First-principles data

r2SCAN run on Ca2NiRh3Sn4 in P-4m2, No. 115 finished: formation energy relative to the convex hull = 51 meV per atom, E_coh per atom = 4.38 eV per atom, density of states at the Fermi level = 0.68 per eV per atom, bare electronic specific heat coefficient γ = 16.1 mJ/(mol K²), calculated density = 7.25 g/cc, energy of formation including the spin-orbit interaction = -0.559 eV per atom
r2SCAN run on Ta4Nb5Mo in P4/mmm, No. 123 finished: formation energy relative to the convex hull = 29 meV per atom, E_coh per atom = 6.98 eV per atom, density of states at the Fermi level = 1.22 per eV per atom, bare electronic specific heat coefficient γ = 28.7 mJ/(mol K²), calculated density = 12.01 g/cc, energy of formation including the spin-orbit interaction = -0.026 eV per atom
r2SCAN run on Ta4ZnGe in P4/mcc, No. 124 finished: formation energy relative to the convex hull = 56 meV per atom, E_coh per atom = 6.41 eV per atom, density of states at the Fermi level = 0.53 per eV per atom, bare electronic specific heat coefficient γ = 7.44 mJ/(mol K²), calculated density = 14.38 g/cc, energy of formation including the spin-orbit interaction = -0.219 eV per atom
r2SCAN, harmonic run on TiMoB in Cmcm finished: upper-to-lower edge frequency ratio of the lowest phonon band gap (r2SCAN, 1 if no gap) = 1.33, r2SCAN-calculated energy of zero-point motion = 66.3 meV per atom, lattice vibrational entropy (r2SCAN, T = 298 K) = 53.7 J/(mol K)
r2SCAN+rVV10 run on Sr2ZnBiAs in Cmc21, No. 36 finished: heat capacity at constant volume (50 K) = 62.0 J/(mol K), heat capacity at constant volume (100 K) = 99.5 J/(mol K), heat capacity at constant volume (200 K) = 117.0 J/(mol K), heat capacity at constant volume (298 K) = 121.0 J/(mol K), heat capacity at constant volume (600 K) = 124.0 J/(mol K), heat capacity at constant volume (1000 K) = 124.5 J/(mol K)
r2SCAN run on Sc12FeIn3 in Cmmm, No. 65 finished: formation energy relative to the convex hull = 67 meV per atom, E_coh per atom = 4.00 eV per atom, density of states at the Fermi level = 0.67 per eV per atom, bare electronic specific heat coefficient γ = 25.4 mJ/(mol K²), calculated density = 4.32 g/cc
r2SCAN run on CuPdO2 in Pmmm, No. 47 finished: formation energy relative to the convex hull = 47 meV per atom, E_coh per atom = 4.08 eV per atom, density of states at the Fermi level = 0.28 per eV per atom, bare electronic specific heat coefficient γ = 2.64 mJ/(mol K²), calculated density = 7.19 g/cc
r2SCAN run on Ba2Zn3Ga2 in C2/m finished: formation energy relative to the convex hull = 71 meV per atom, E_coh per atom = 2.35 eV per atom, density of states at the Fermi level = 0.64 per eV per atom, bare electronic specific heat coefficient γ = 10.50 mJ/(mol K²), calculated density = 5.44 g/cc
r2SCAN run on Sc3Ag2Zn4 in C2/m, No. 12 finished: formation energy relative to the convex hull = 47 meV per atom, E_coh per atom = 2.96 eV per atom, density of states at the Fermi level = 0.54 per eV per atom, bare electronic specific heat coefficient γ = 11.52 mJ/(mol K²), calculated density = 6.35 g/cc
r2SCAN run on Ra2LuReO6 in Fm-3m, No. 225 finished: formation energy relative to the convex hull = 0.0 meV per atom, E_coh per atom = 6.04 eV per atom, density of states at the Fermi level = 0.43 per eV per atom, bare electronic specific heat coefficient γ = 10.2 mJ/(mol K²), calculated density = 10.19 g/cc, energy of formation including the spin-orbit interaction = -2.846 eV per atom
r2SCAN+rVV10 run on TlBiS2 in R-3m finished: vibrational entropy S_vib at T = 50 K = 40.0 J/(mol K), vibrational entropy S_vib at T = 100 K = 84.0 J/(mol K), vibrational entropy S_vib at T = 200 K = 143.2 J/(mol K), vibrational entropy S_vib at T = 298 K = 180.8 J/(mol K), vibrational entropy S_vib at T = 600 K = 249.6 J/(mol K), vibrational entropy S_vib at T = 1000 K = 300.0 J/(mol K)
r2SCAN+rVV10 run on CaLa3Se4 in Pm-3m, No. 221 finished: formation energy relative to the convex hull = 33 meV per atom, E_coh per atom = 5.47 eV per atom, density of states at the Fermi level = 0.47 per eV per atom, bare electronic specific heat coefficient γ = 8.88 mJ/(mol K²), calculated density = 5.80 g/cc
r2SCAN run on amorphous Zr69Ca19B7P5 (remark: a learned potential made the glass; the alloy has partly unmixed) finished: density of states at the Fermi level = 0.97 per eV per atom, bare band specific-heat coefficient γb = 2.8 ×10⁻⁴ k_B/K per atom
PBEsol+DMFT run on Mo6GaSi in Pm-3, No. 200 finished: electronic specific heat coefficient = 10.424 mJ/(mol K²)
r2SCAN run on Ti7Cr6 in C2/m finished: formation energy relative to the convex hull = 153 meV per atom, E_coh per atom = 3.98 eV per atom, density of states at the Fermi level = 0.82 per eV per atom, bare electronic specific heat coefficient γ = 25.0 mJ/(mol K²), calculated density = 5.42 g/cc
r2SCAN run on TaVMn2Ir2Al2 in P-4m2 finished: formation energy relative to the convex hull = 46 meV per atom, E_coh per atom = 5.65 eV per atom, density of states at the Fermi level = 0.04 per eV per atom, bare electronic specific heat coefficient γ = 0.80 mJ/(mol K²), calculated density = 12.1 g/cc, energy of formation including the spin-orbit interaction = -0.590 eV per atom
r2SCAN+rVV10 run on amorphous Al0.5Hf0.39Sc0.11O0.727N0.645 (remark: a learned potential made the glass) finished: vibrational entropy at room temperature = 2.01 k_B per atom, E_ZPE = 79.6 meV per atom
PBEsol+DMFT run on BaIrRhB2 in F222, No. 22 finished: electronic specific heat coefficient = 3.070 mJ/(mol K²)
PBEsol+DMFT run on TiVCo2Sb2 in P-4m2, No. 115 finished: electronic specific heat coefficient = 45.714 mJ/(mol K²)
PBEsol+DMFT run on LaNiO3 in R-3c, No. 167 finished: electronic specific heat coefficient = 9.265 mJ/(mol K²); vs experiment: Sommerfeld coefficient = 11.7 mJ/(mol K²) (on a single crystal)
r2SCAN run on Sc2Pt5Zn in Pbam, No. 55 finished: formation energy relative to the convex hull = 0.0 meV per atom, E_coh per atom = 5.87 eV per atom, density of states at the Fermi level = 0.09 per eV per atom, bare electronic specific heat coefficient γ = 1.60 mJ/(mol K²), calculated density = 15.01 g/cc, energy of formation including the spin-orbit interaction = -1.099 eV per atom
PBEsol+DMFT run on ScZr4Co5 in P4/mmm, No. 123 finished: electronic specific heat coefficient = 47.17 mJ/(mol K²)
r2SCAN run on Ba6Rh2Te in P-31m, No. 162 finished: formation energy relative to the convex hull = 86 meV per atom, E_coh per atom = 3.38 eV per atom, density of states at the Fermi level = 0.66 per eV per atom, bare electronic specific heat coefficient γ = 13.95 mJ/(mol K²), calculated density = 4.58 g/cc, energy of formation including the spin-orbit interaction = -0.556 eV per atom
r2SCAN run on Fe4SnSb12 in Im-3, No. 204 finished: formation energy relative to the convex hull = 87 meV per atom, E_coh per atom = 3.00 eV per atom, density of states at the Fermi level = 0.26 per eV per atom, bare electronic specific heat coefficient γ = 10.5 mJ/(mol K²), calculated density = 7.57 g/cc, energy of formation including the spin-orbit interaction = 0.088 eV per atom
r2SCAN run on wurtzite ZnS finished: 300 K volume = 19.76 A^3/atom, theoretical density at a temperature of 300 K = 4.09 g/cc, bulk modulus without zero-point or thermal effects = 78 GPa, bulk modulus of elasticity at 0 K = 77 GPa, bulk modulus of elasticity at room temperature = 76 GPa, isobaric heat capacity at room temperature = 45.4 J/(mol K); vs experiment: volume = 19.81 Å³/atom (diffraction), density = 4.09 g/cm³ (wurtzite 2H, X-ray density), bulk modulus = 76 GPa (single crystal); ZnS (phase not stated): heat capacity = 46.02 J/(mol K) (298 K)
r2SCAN+U run on LiV2O4 in R-3m, No. 166 finished: formation energy relative to the convex hull = 25 meV per atom, density of states at the Fermi level = 0.07 per eV per atom, bare electronic specific heat coefficient γ = 1.19 mJ/(mol K²), calculated density = 4.11 g/cc; vs experiment: LiV2O4 (spinel, Fd-3m): Sommerfeld coefficient = 399.7 mJ/(mol K²) (approximate, low-temperature heavy-fermion state, specific heat)
PBEsol+DMFT run on AuNiTe2 in R-3m, No. 166, cell parameters taken from AgNiTe2 finished: electronic specific heat coefficient = 7.192 mJ/(mol K²)
r2SCAN run on Sr2UTiS6 in C2/m, No. 12 finished: formation energy relative to the convex hull = 69 meV per atom, E_coh per atom = 5.08 eV per atom, density of states at the Fermi level = 0.21 per eV per atom, bare electronic specific heat coefficient γ = 5.0 mJ/(mol K²), calculated density = 4.51 g/cc, energy of formation including the spin-orbit interaction = -1.938 eV per atom
PBEsol+DMFT run on Ta4Mo3 in C2/m finished: electronic specific heat coefficient = 11.648 mJ/(mol K²)
PET-OMAD-S (machine-learned potential) run on Sr4SSe3 in P4/mmm finished: lowest zone-center optical phonon frequency (negative if imaginary) = 48.70 cm^-1, coefficient of linear expansion at room temperature averaged over the three principal axes = 16.31 ×10⁻⁶ K⁻¹, linear thermal expansion coefficient perpendicular to the c axis at room temperature = 16.80 ×10⁻⁶ K⁻¹, linear thermal expansivity along c at room temperature = 15.35 ×10⁻⁶ K⁻¹, heat-capacity-weighted average of the mode Grüneisen parameters at room temperature = 1.667, isobaric heat capacity at room temperature = 197.84 J/(mol K)
r2SCAN run on KLi4NbO5 in P-1, No. 2 finished: vibrational entropy S_vib at T = 50 K = 10 J/(mol K), vibrational entropy S_vib at T = 100 K = 41 J/(mol K), vibrational entropy S_vib at T = 200 K = 116 J/(mol K), vibrational entropy S_vib at T = 298 K = 187 J/(mol K), vibrational entropy S_vib at T = 600 K = 349 J/(mol K), vibrational entropy S_vib at T = 1000 K = 482 J/(mol K)
PBEsol+DMFT run on Ir2Ni in P-3m1, No. 164 finished: electronic specific heat coefficient = 10.302 mJ/(mol K²)